Calculated properties

Calculations on TiAl4GeO10 (space group Amm2, orthorhombic) with DD-r²SCANH yield a calculated widest gap near the Fermi level of 6.527 eV and a calculated gap between filled and empty levels of 6.527 eV.
Calculations on GaCrMgS4 (space group Imma, orthorhombic) with GW (G₀W₀@r²SCAN) yield a calculated widest gap near the Fermi level of 1.824 eV and a calculated gap between filled and empty levels of 1.824 eV.
Calculations on NiN2S2 (space group C2/m, monoclinic) with LDA (remark: doubtful: it relaxed to a cell whose proportions differ from the given one's by over 8%) yield a calculated widest gap near the Fermi level of 0.343 eV and a calculated gap between filled and empty levels of 0.343 eV.
With HSE06, we obtain for a substitutional F impurity (F_Si) in hexagonal diamond Si (site fraction 1/36) a calculated widest gap near the Fermi level of 0.288 eV and a calculated gap between filled and empty levels of 0.000 eV. Experiment gives undoped Si (4-layer polytype, P63/mmc) a band gap of 1.2 eV (optical transmission).
Calculations on Cd5B3O9F (space group Cm, monoclinic) with r2SCAN yield a calculated widest gap near the Fermi level of 2.260 eV and a calculated gap between filled and empty levels of 2.260 eV.
Calculations on ZnSiO3 (space group Pnc2) with HSE06 yield a calculated widest gap near the Fermi level of 4.755 eV and a calculated gap between filled and empty levels of 4.755 eV.
With GW (G₀W₀@r²SCAN), we obtain for chalcopyrite CuBSe2 a calculated widest gap near the Fermi level of 1.919 eV and a calculated gap between filled and empty levels of 1.919 eV.
With HSE06, we obtain for a neutral S vacancy (site 2 of 3) in CsGaS3 (space group P21/c) (40-atom cell) a calculated widest gap near the Fermi level of 3.681 eV and a calculated gap between filled and empty levels of 3.681 eV. Experiment gives CsGaS3 (P21/c) an optical gap of 2.78 eV (at an unstated temperature, by diffuse reflectance spectroscopy, on a powder).
Calculations on a neutral P vacancy defect (v_P) (next to 2 B and 2 Ga) in GaB4P5 (space group Imm2, orthorhombic) (calculated in a cell of 30 atoms) with HSE06 yield a calculated widest gap near the Fermi level of 0.676 eV, a calculated gap between filled and empty levels of 0.000 eV, a net spin moment of the cell of 1 μB and a largest spin moment on one atom of 0.177 μB.
Calculations on a neutral Se antisite on the S site (Se_S) (site 2 of 2) in a sheet of Pt3TeS4Se (calculated in a cell of 36 atoms) with r2SCAN yield a calculated widest gap near the Fermi level of 1.657 eV and a calculated gap between filled and empty levels of 1.657 eV.
Calculations on CaH12O6Cl2 (space group P321, trigonal) with HSE06 yield a calculated widest gap near the Fermi level of 6.653 eV and a calculated gap between filled and empty levels of 6.653 eV.
With LDA, we obtain for a neutral Ba vacancy defect (v_Ba) (site 2 of 2) in HfBa2Te4 (space group P2_1/m, monoclinic) (calculated in a cell of 28 atoms) a calculated widest gap near the Fermi level of 1.508 eV and a calculated gap between filled and empty levels of 0.000 eV.
Calculations on a neutral Cs vacancy defect (v_Cs) in CuLa2CsSe4 (space group Cmcm, orthorhombic) (calculated in a cell of 32 atoms) with r²SCAN+D3(BJ)-ATM yield a calculated widest gap near the Fermi level of 1.341 eV and a calculated gap between filled and empty levels of 0.000 eV.
Calculations on Bi replacing As (Bi_As) (next to 4 Ga) in Ga4BAs5 (space group I-4, tetragonal) (site fraction 1/15) with PBEsol yield a calculated widest gap near the Fermi level of 0.685 eV and a calculated gap between filled and empty levels of 0.685 eV.
Calculations on neutral interstitial Cu (Cu_i) in VInBaF6 (space group P3m1, trigonal) (calculated in a cell of 27 atoms) with HSE06 (remark: doubtful) yield a calculated widest gap near the Fermi level of 2.021 eV.
Calculations on Co replacing Cu (Co_Cu) in SnCdCu2SeTe3 (space group Cm, monoclinic) (site fraction 1/8) with HSEsol (remark: doubtful: the moment doesn't fit the electron count, so bands are partly filled on this k-mesh) yield a calculated widest gap near the Fermi level of 0.443 eV, a calculated gap between filled and empty levels of 0.000 eV, a net spin moment of the cell of 2.999 μB and a largest spin moment on one atom of 2.431 μB.